zircon-type hafnium orthosilicate by TPSS → calculated E_gap 5.7 eV; vs lab value: HfSiO4 (amorphous): band gap = 6.0 eV
germania (GeO2) (#119) by r2SCAN+rVV10 → magnetization M 0.0 Bohr magnetons per atom
H-phase Ti2CS by PET-OMAD, quasi-harmonic to first order (on a structure that the potential relaxed and DFT didn't) → orientationally averaged coefficient of linear thermal expansion α at 300 K from a machine-learned interatomic potential 7.4 ppm/°C, average linear CTE (300–1000 K, MLIP) 8.8 ppm/°C, linear thermal expansion coefficient along the a axis at 300 K from a machine-learning potential 5.4 ppm/°C, MLIP-predicted axial thermal expansion coefficient α_b at 300 K 5.4 ppm/°C, α_c (300 K, MLIP) 11.5 ppm/°C; vs lab value: linear thermal expansion coefficient = 9.3 10⁻⁶/K (211 MAX phase, polycrystal, dilatometry), linear thermal expansion coefficient = 8.6 10⁻⁶/K (powder, in the basal plane, 298 to 1073 K, high-temperature X-ray diffraction), linear thermal expansion coefficient = 8.7 10⁻⁶/K (powder, along c, 298 to 1073 K, high-temperature X-ray diffraction)
MnRuO4 (#113) by r2SCAN+U → site magnetic moment (max.) 3.04 μ_B, magnetization 0.00 T, modulus of the electron spin polarization P(E_F) 0.0 %
Li8BaZn (#166) by DFT-r2SCAN → cell volume per atom 24 Å3/atom
LaNiAsN (P4/nmm) by DFT-r2SCAN → density 6.46 g/cm3, formation energy with respect to competing phases 207 meV per atom, cohesive energy (E_coh) 4.88 eV atom⁻¹, Fermi-level density of states 0.46 per eV per atom
Ba3Np2Hf2O13 (#139) by DFT-r2SCAN → magnetization M 0.0 Bohr magnetons per atom
Cu3Mo2O9 (#2) by DFT-r2SCAN (remark: the magnetic order is undecided) → site magnetic moment (max.) 0.65 μ_B, magnetization 0.06 T, magnetic energy difference ΔE = E_other − E_FM (lowest-energy other order) -17 meV per magnetic atom; vs lab value: Cu3Mo2O9 (monoclinic P2_1/m, P21/m): ordered moment = 0.57 μB (for Cu, 1.6 K, neutron powder diffraction)
MgNi2 (#194) by DFT-r2SCAN → site magnetic moment (max.) 0.52 μ_B, magnetization 0.22 T, modulus of the electron spin polarization P(E_F) 57 %, magnetic energy difference ΔE = E_other − E_FM (lowest-energy other order) 2 meV per magnetic atom
Ba2ZrSe4 (I4/mmm) by derived from perturbation theory for the dielectric response (r2SCAN) → largest principal refractive index 2.84, max. principal BEC of Zr 8.52 e
disulfur dibromide (S2Br2) (#41) by rev-vdW-DF2 → density 2.75 g/cm3, formation energy with respect to competing phases 49 meV per atom
LiDyS2 (#166) by DFT-r2SCAN (remark: 4f moments left out) → magnetization M 0.0 Bohr magnetons per atom
V2WO6 (P-31m) by DFT-r2SCAN → elastic shear modulus 126 GPa, E-modulus 327 GPa
Pb7PtI16 (#2) by rev-vdW-DF2 → formation energy per atom -0.5 eV atom⁻¹
Nb3Re2RuGe3 (Ima2) by DFT-r2SCAN → density 11.41 g/cm3, cohesive energy (E_coh) 6.18 eV atom⁻¹, Fermi-level density of states 0.61 per eV per atom
LiCo2CrO4 (P2/m) by r2SCAN+U → magnetization M 1.1 Bohr magnetons per atom
marcasite-type FeSe2 (Pnnm), -2.4% biaxial strain in the (100) plane by DFT-PBEsol → distance from iron to the furthest atom in its first coordination sphere 2.321 Å, strain perpendicular to the (100) plane 1.639 %
AcPO4 (#180) by DFT-r2SCAN → calculated E_gap 5.7 eV
aluminum thiophosphate (AlPS4) (#23) by r2SCAN+rVV10 → density 2.11 g/cm3, formation energy with respect to competing phases 10 meV per atom, cohesive energy (E_coh) 3.94 eV atom⁻¹
Na3La3Mo20S46 (#1) by a learned potential, on a structure that the potential relaxed and DFT didn't → mean atomic volume of the structure optimised with a machine-learned potential and not with DFT 18.86 Å3/atom, MLFF formation energy E_form of the MLFF-optimised structure without DFT re-optimisation -1.100 eV atom⁻¹, energy relative to competing phases from a machine-learning potential, on a geometry optimized with the potential but not with DFT 40 meV per atom
CuInSe2:P (N_P = 10^18 cm⁻³, T_growth = 600 °C, anion share = 1, Cu share = 0.8) by VASP (PBEsol) (remark: in holes, at the solubility limit) → log₁₀(doping limit/cm⁻³) 20.88
WSb2O6 (#7), gap: HSE06, wavelength: 1310, thickness: 500 by an independent-particle absorption spectrum (r2SCAN, shifted to HSE06's gap) → Abbe no. 14.1
half-Heusler ZrRuTe by DFT-HSE06 → calculated smallest direct gap 1.75 eV
ordered Na1.5Li0.5Te (#224) by DFT-PBEsol → bulk modulus B 22 GPa
CuGaCl4 (#82) by DFT-PBE → cell volume per atom 29 Å3/atom; vs lab value: CuGaCl4 (P-42c): volume = 24.90 Å³/atom (288 K, diffraction)
fcc calcium (#225), -1.5% biaxial strain in the (001) plane by DFT-r2SCAN → basal-plane ρλ 12.65 10⁻¹⁶ Ω m², ρ_0λ along c 13.12 10⁻¹⁶ Ω m², strain energy E_s 1.100 meV per atom, avg. in-plane stress (+ = tension) -0.297 GPa
LiScS2 (#166) by DFT-HSE06 → calculated smallest direct gap 3.65 eV
Ta3Mo (Fm-3m) by DFT-PBE → density of states within about 0.4 eV of the Fermi energy 1.063 states/eV per atom, mixing enthalpy (reference states: Mo and Ta, both in space group Im-3m) -64.50 meV per atom
MoGeC2 (R3m) by optB88-vdW → calculated E_gap 0.0 eV
rubidium lead fluoride (RbPbF3) (#33) by r2SCAN+rVV10 → elastic shear modulus 5 GPa, E-modulus 15 GPa
YScTe2 (#166) by SevenNet-0 (machine-learned potential) → bulk modulus B 58 GPa
wurtzite aluminum nitride (#186), +2% biaxial strain in the (0001) plane by DFT-PBEsol → directional harmonic mean hole mass ⟨1/m_h*⟩⁻¹ 0.632 m_0, strain energy E_s 10.63 meV per atom, avg. in-plane stress (+ = tension) 8.262 GPa